Curie temperature, by material and method

Y2NiMnO6 (P21/c): calculated: r2SCAN+U 117 K | lab: 81 K (from the magnetisation's slope with temperature, on a polycrystal)
C15 YbNi2: calculated: r2SCAN meta-GGA 103 K | lab: 9 K (for Yb, of the Yb moments, by SQUID magnetometry, on a polycrystal)
NaCrGe2O6 pyroxene: calculated: r2SCAN+U 11 K | lab: 6 K (by magnetometry, on a powder)
Rb2CuCl4·2H2O (P42/mnm): calculated: r2SCAN+U 1.8 K | lab: 1.02 K (single crystal, magnetic susceptibility)
rutile CrO2 (P42/mnm): calculated: r2SCAN meta-GGA 795 K | lab: 119 °C, or 392 K (large particles, magnetization isotherms)
Rb2CrCl4 (I4/mmm): calculated: r2SCAN meta-GGA 279 K | lab: 52.4 K (K2NiF4 type); 57 K (K2NiF4 type, neutron diffraction); 52 K (K2NiF4 type)
α-K2AgF4: calculated: r2SCAN meta-GGA 83 K | lab: 26 K; 13.4 K (α, layered perovskite)
triclinic BiNiO3: calculated: r2SCAN meta-GGA 252 K | lab: 290 K (perovskite)
pyrochlore Y2V2O7: calculated: HSE06 fit to orders, Monte Carlo, by the fit to orders in HSE06 36 K; r2SCAN+U 59 K | lab: 68 K (on a bulk sample)
Ba2MnUO6 (Fm-3m): calculated: r2SCAN+U 46 K; r2SCAN+U fit to orders, Monte Carlo 46 K | lab: 55 K